Calculated properties

In the lab, Ru2La (Fd-3m) shows a volume of 19.10 Å³/atom (diffraction). With GGA-PBEsol, we obtain for C15 Ru2La in Fd-3m, no. 227 a cell volume per atom of 18.3 A^3/atom.
Calculations on Ga5Sc3O12 in P2_1, no. 4 with G₀W₀@r2SCAN, before the exciton yield a theoretical QP gap Eg (G₀W₀, no e–h interaction) of 5.83 eV.
With GGA-PBE, we obtain for Ni2In-type FeMnGe in P6_3/mmc, no. 194 a magnetization M of 0.00 μ_B/atom.
With r²SCAN, we obtain for CsCoCrSe2 in I-4m2 a magnetization M of 0.40 μ_B/atom.
Calculations on TiCoBe4 in Cmmm (no spin) with r²SCAN yield a cell volume per atom of 9.7 A^3/atom.
In experiments on MgO (Fm-3m), the band gap is 7.8 eV (rock-salt, approximate). With GGA-PBE, we obtain for MgO (magnesium oxide) in Fm-3m, no. 225 a theoretical minimum direct band gap of 4.488 eV.
In the lab, MnMgO3 (R-3) shows an ordered moment of 2.527 μB (for Mn, 3 K, powder neutron diffraction). Calculations on ilmenite-type MnMgO3 with r2SCAN+U yield a largest local moment of 2.63 μB, a Js of 0.72 T and an energy change from FM to the most stable non-FM ordering of 2 meV per magnetic atom.
With r²SCAN, we obtain for hexagonal BiPO4 in P3121 an εs of 20.9.
With r²SCAN, we obtain for LaCoAl3 in I4mm (no spin) a modulus of elasticity in shear of 38 GPa and a modulus of elasticity in tension of 100 GPa.
With GGA-PBE, we obtain for TmNi2Si2 in I4/mmm an E_f of -0.85 eV per atom.
With PBEsol+DMFT at 600 K, we obtain for CrAl3O6 in C2/m, no. 12 (double counting: following, kelvin: 600) a proportion of states on the magnetic ions at the poorer edge of the DMFT band gap, defined as 0 if the gap is absent or set by a broad band of 80 % and a mean long-time local moment on chromium in dynamical mean-field theory of 3.0 μB.
In experiments on BAs (zinc blende, F-43m), the highest zone-centre phonon is 697.7 cm⁻¹ (single crystal, Raman spectroscopy). Calculations on wurtzite BAs in P63mc with GGA-PBEsol (remark: without LO-TO splitting) yield a highest optical phonon frequency at Γ of 702 cm-1.
In the lab, BaS (Fm-3m) at ambient pressure shows a volume of 32.58 Å³/atom (diffraction). With rSCAN, we obtain for rock-salt BaS in Fm-3m (at 6 GPa) a cell volume per atom of 29.9 A^3/atom.
Calculations on neutral W on the S site (W(S)) in a sheet of WS2 (tungsten disulfide) (36-atom cell) with HSE06@PBE yield a theoretical occupied-unoccupied gap of 1.162 eV, a net spin magnetisation per cell of 2 μB and a maximum spin magnetic moment on a single atom of 1.230 μB.
Measurements on PbCl2 (Pnma) find a volume of 25.91 Å³/atom (diffraction). Calculations on PbCl2 (lead(II) chloride) in Fm-3m, no. 225 with r2SCAN+rVV10 yield a cell volume per atom of 28.1 A^3/atom.
With GGA-PBEsol, we obtain for CoScH6 in F-43m, no. 216 an E_f of -0.37 eV per atom.